compound, symmetry, case, theory, remark, result, measured
SrFeSnP₃O₁₂, R3̄, -, r2SCAN+U shifted to the HSE06 gap, -, ordinary refractive index at 589 nm 1.70; refractive index at 589 nm for light polarized along c 1.72, -
Ni2RuS4, Imma, -, r2SCAN with spin–orbit coupling, -, magnetic anisotropy energy density 0.31 MJ/m³; MAE 0.21 meV per magnetic atom; spin part of the magnetisation 0.08 T, -
Hf2AlSi2, Immm, (121) surface, r2SCAN meta-GGA, -, workfunction 3.9 eV, -
CaGe3Se4, Pm, -, "a photodiode's simulation (drift-diffusion, with HSE06's gap and carriers and r2SCAN+rVV10's spectrum)", -, PD bandwidth 8.89 GHz; bandwidth-efficiency product (BEP) 8.89 GHz; saturation photocurrent density 1869.5 A/cm²; quantum efficiency at a wavelength of 980 nm 100 %, -
V₃Zn₂N (vanadium zinc nitride), P4₁32, -, r2SCAN meta-GGA, -, width of the photon-energy range with indefinite permittivity 0.00 eV; metric chroma (C*) 2; L* 77.5; CIE a* 2; b* value 0.0; solar absorptivity of a planar surface 42 %, -
BiGaO₃ (bismuth gallium oxide), R3c, electrons in the conduction band, HSE06 with spin–orbit coupling, -, (PF/τ)_max (300 K) 9.7 ×10¹⁰ W/(m K² s); (PF/τ)_max (600 K) 25 ×10¹⁰ W/(m K² s); (PF/τ)_max (900 K) 41 ×10¹⁰ W/(m K² s), -
EuCsPSe₄, P2₁/m, -, r2SCAN+rVV10, -, rigidity modulus 6.0 GPa; Young modulus 16.1 GPa; Poisson coefficient 0.35; crystal density 4.89 g/cm³; hydrostatic bulk modulus 17.3 GPa; universal anisotropic index 13, -
CaY2ZrO6, R3, "Ca vacancy, in the growth that favours it most", r2SCAN with HSE06 band edges, further charges may be stable, defect formation energy E^f for a mid-gap Fermi level 0.72 eV, -
a-B₀.₆Al₀.₄O₁.₅/GaN stack, -, -, dielectric-dependent PBE0, a learned potential made the glass, calculated Eg (insulator) 8.820 eV, -
intermetallic Nb₅VRu₂, I4/mmm, -, r2SCAN meta-GGA, -, ΔHf -0.2 eV atom⁻¹, -
Sr2Cu2BiSb, C2/m, -, optB88-vdW, -, calculated band gap Eg 0.0 eV, -
bismuth monotelluride, Fm3̄m, -, DFT (PBEsol), without LO-TO splitting, highest phonon wavenumber at q = 0 (without LO–TO splitting) 104 cm⁻¹, "BiTe (P-3m1): highest zone-centre phonon 128 cm⁻¹ (film, Raman at room temperature)"